We ran r²SCAN on Pd13P2 (#2) and found that its energy above hull is 41 meV/atom, its cohesive energy is 4.27 eV/atom, its states at Fermi level is 0.43 per eV per atom, its unenhanced Sommerfeld coefficient is 15.3 mJ/(mol K²) and its density is 10.55 g/cm³.
We ran PBEsol+DMFT on Co2C (Pnnm) (-2.25% uniaxial strain along [100]) and found that its electronic heat capacity coefficient γ is 9.141 mJ/(mol K²).
We ran r²SCAN on VNi14Ge (#123) and found that its energy above hull is 37 meV/atom, its cohesive energy is 4.69 eV/atom, its states at Fermi level is 1.18 per eV per atom, its unenhanced Sommerfeld coefficient is 44.5 mJ/(mol K²) and its density is 9.12 g/cm³.
When NiSe2 (#12) ((001) biaxial strain, ε_∥ = +3.6%, ε_⊥ = 0) is calculated with PBEsol+DMFT, the electronic heat capacity coefficient γ is 5.160 mJ/(mol K²). In the lab, unstrained NiSe2 (Pa-3) shows a Sommerfeld coefficient of 8.49 mJ/(mol K²) (by heat capacity).
We ran r2SCAN+DMFT at 600 K with a fixed double counting on Ti3Mn2 (I4/mmm) (double counting: fixed, bands: r2scan, kelvin: 600) and found that its magnetic ions' share of the states at the poorer edge of the gap by DMFT, taken as 0 if there is no gap or a wide band sets it is 0.00 % and its electronic heat capacity coefficient by DMFT is 15 mJ/(mol K²).
When Ca10Bi4O3 (I4/mmm) is calculated with r2SCAN+rVV10, the energy above hull is 82 meV/atom, the cohesive energy is 4.16 eV/atom, the states at Fermi level is 0.38 per eV per atom, the unenhanced Sommerfeld coefficient is 15.3 mJ/(mol K²), the density is 5.21 g/cm³ and the formation energy with spin-orbit coupling is -1.730 eV/atom.
We ran r2SCAN+U on BaInCrF6 (#156) and found that its isochoric heat capacity (50 K) is 64.8 J/(mol K), its isochoric heat capacity (100 K) is 118.8 J/(mol K), its isochoric heat capacity (200 K) is 173.7 J/(mol K), its isochoric heat capacity (298 K) is 196.2 J/(mol K), its isochoric heat capacity (600 K) is 216.9 J/(mol K) and its isochoric heat capacity (1000 K) is 221.4 J/(mol K).
When NbRhGe (#62) is calculated with r²SCAN, the energy above hull is 0.0 meV/atom, the cohesive energy is 5.92 eV/atom, the states at Fermi level is 0.20 per eV per atom, the unenhanced Sommerfeld coefficient is 1.38 mJ/(mol K²) and the density is 9.66 g/cm³.
We ran PBEsol+DMFT on Ti2InC (P63/mmc) (+1.2% biaxial strain in the (10-10) plane) and found that its electronic heat capacity coefficient γ is 3.060 mJ/(mol K²).
We ran r2SCAN+rVV10 on B2S3 (#14) and found that its isochoric heat capacity (50 K) is 23.5 J/(mol K), its isochoric heat capacity (100 K) is 42.0 J/(mol K), its isochoric heat capacity (200 K) is 69.0 J/(mol K), its isochoric heat capacity (298 K) is 86.5 J/(mol K), its isochoric heat capacity (600 K) is 110.5 J/(mol K) and its isochoric heat capacity (1000 K) is 119.0 J/(mol K). Experimentally, B2S3 (phase not stated) has a heat capacity of 111.7 J/(mol K) (298 K).
When MnScAlS4 (#74) is calculated with r²SCAN, the vibrational entropy (50 K) is 12.6 J/(mol K), the vibrational entropy (100 K) is 50.4 J/(mol K), the vibrational entropy (200 K) is 127.4 J/(mol K), the vibrational entropy (298 K) is 186.2 J/(mol K), the vibrational entropy (600 K) is 300.3 J/(mol K) and the vibrational entropy (1000 K) is 387.8 J/(mol K).
We ran r²SCAN on Ni9ZnAs2 (#139) and found that its energy above hull is 63 meV/atom, its cohesive energy is 4.20 eV/atom, its states at Fermi level is 0.59 per eV per atom, its unenhanced Sommerfeld coefficient is 16.8 mJ/(mol K²) and its density is 9.23 g/cm³.
When TeSe2 (C2) is calculated with r2SCAN+rVV10, the isochoric heat capacity (50 K) is 36.3 J/(mol K), the isochoric heat capacity (100 K) is 58.2 J/(mol K), the isochoric heat capacity (200 K) is 69.9 J/(mol K), the isochoric heat capacity (298 K) is 72.6 J/(mol K), the isochoric heat capacity (600 K) is 74.1 J/(mol K) and the isochoric heat capacity (1000 K) is 74.7 J/(mol K).
When La4MgCo (#15) is calculated with r²SCAN, the energy above hull is 60 meV/atom, the cohesive energy is 3.71 eV/atom, the states at Fermi level is 0.95 per eV per atom, the unenhanced Sommerfeld coefficient is 13.38 mJ/(mol K²) and the density is 5.73 g/cm³.
When Co2AgCu3 (#123) is calculated with PBEsol+DMFT, the electronic heat capacity coefficient γ is 112.08 mJ/(mol K²).
We ran r²SCAN on Ag5Au (#38) and found that its energy above hull is 14 meV/atom, its cohesive energy is 2.99 eV/atom, its states at Fermi level is 0.28 per eV per atom, its unenhanced Sommerfeld coefficient is 3.90 mJ/(mol K²), its density is 11.74 g/cm³ and its formation energy with spin-orbit coupling is -0.027 eV/atom.